Simulation summary

r²SCAN gives B4Fe5Zr2 (Fmmm, #69) a volume of 11.0 Å³/atom.
GGA-PBEsol gives ordered Sn0.125Si0.875 (Pmm2, #25) (at 1.5 GPa) a volume of 21.2 Å³/atom.
GGA-PBEsol gives La5Cd2Sn (I4/mcm) (-1.2% biaxial strain in the (001) plane) a volume of 30.0 Å³/atom.
r²SCAN gives Ba3CaBi2O9 (P-3m1) a volume of 15.8 Å³/atom.
DFT-LDA predicts that 1T-Te2V (P-3m1, #164) (remark: doubtful) has a volume of 22.6 Å³/atom. In experiments on Te2V (C2/m), the volume is 24.47 Å³/atom (diffraction).
GGA-PBEsol gives MgSe4Sn2Sr (Cmmm, #65) (-1.5% biaxial strain in the (100) plane) a volume of 25.2 Å³/atom.
r²SCAN gives Lu2O2Te (Amm2) a volume of 19.2 Å³/atom.
r²SCAN gives BaRu2Sb2 (I4/mmm) a volume of 24.6 Å³/atom.
PET-MAD-S 1.6 (machine-learned potential) gives AlN2Nb4Ru (P-6m2, #187) a volume of 13.8 Å³/atom.
r2SCAN+D4 gives tetradymite (Bi2Te2S) (R-3m) a volume of 32.3 Å³/atom. In the lab, Bi2Te2S (R-3m) shows a volume of 32.48 Å³/atom (diffraction).
DFT-LDA predicts that CoTe (P6_3/mmc, #194) has a volume of 16.8 Å³/atom.
r2SCAN+rVV10 gives Ag3Ba2S2Se2 (I4/mmm, #139) a volume of 24.6 Å³/atom.